NiAuCuIn [No. 131] was studied in GGA-PBEsol, where its volume per atom equals 14.5 Å³/atom.
Within HISS, TiFePt2 [No. 69] (remark: doubtful) is found to have a volume per atom of 14.6 Å³/atom.
CaYb2O4 [Pnma] was studied in r2SCAN meta-GGA, where its volume per atom equals 13.2 Å³/atom. In experiments on it, the volume is 13.38 Å³/atom (diffraction).
Within r2SCAN+D3(BJ), ordered GaSe0.5S0.5 [No. 10] is found to have a volume per atom of 23.1 Å³/atom.
Ti3Ta [No. 44] was studied in r2SCAN meta-GGA, where its volume per atom equals 17.6 Å³/atom.
Y8C2BiSb3 [Amm2] was studied in r2SCAN+SOC, where its volume per atom equals 25.9 Å³/atom.
Within r2SCAN+rVV10, FrAmI3 [Cmcm] is found to have a volume per atom of 46.0 Å³/atom.
Rb2OsF8 [No. 44] was studied in r2SCAN meta-GGA, where its volume per atom equals 16.8 Å³/atom.
Within r2SCAN meta-GGA, Fr3LuF6 [No. 87] is found to have a volume per atom of 24.4 Å³/atom.
Within r2SCAN meta-GGA, Sc3Mn2Pd [P4/mmm] is found to have a volume per atom of 18.7 Å³/atom.
Within HSE06 hybrid DFT, VCr2InB4 [Pmmm] is found to have a volume per atom of 9.4 Å³/atom.
Fe2SiO4 [No. 148] was studied in r2SCAN+U, where its volume per atom equals 10.0 Å³/atom. Measurements on Fe2SiO4 (Pnma) find a volume of 11.01 Å³/atom (diffraction).
Within r2SCAN+rVV10, CsTbCdCl6 [P312] is found to have a volume per atom of 34.4 Å³/atom.
Within r2SCAN+rVV10, VPt3 [Pmmn] is found to have a volume per atom of 14.6 Å³/atom. As measured, VPt3 (Pm-3m) has a volume of 14.49 Å³/atom (diffraction).
Mg3PtAu2 [P4/mmm] was studied in r2SCAN meta-GGA, where its volume per atom equals 16.8 Å³/atom.
Within r2SCAN meta-GGA, Nd2Ta3Si4 [No. 14] is found to have a volume per atom of 18.6 Å³/atom.
Within LAK, HfTa2Si2 [P4/mbm] is found to have a volume per atom of 16.6 Å³/atom.
LaYRh2In4 [No. 38] was studied in r2SCAN meta-GGA, where its volume per atom equals 22.4 Å³/atom.
Within r2SCAN meta-GGA, Cs5Ac2F12 [No. 12] is found to have a volume per atom of 24.7 Å³/atom.
Within MS-B86bl, TaW2Mo3 [P4/mmm] is found to have a volume per atom of 15.9 Å³/atom.
Within r2SCAN+U, NiSb(PO4)2 [No. 11] is found to have a volume per atom of 12.0 Å³/atom.
Within GGA-PBEsol, CsBrF2 [Pnnm] (at 8 GPa) is found to have a volume per atom of 19.2 Å³/atom.
Ca4ZnTe5 [No. 166] was studied in r2SCAN meta-GGA, where its volume per atom equals 30.8 Å³/atom.
GeS2 [No. 137] was studied in r2SCAN+rVV10, where its volume per atom equals 22.2 Å³/atom. In experiments on GeS2 (I-42d), the volume is 22.88 Å³/atom (diffraction).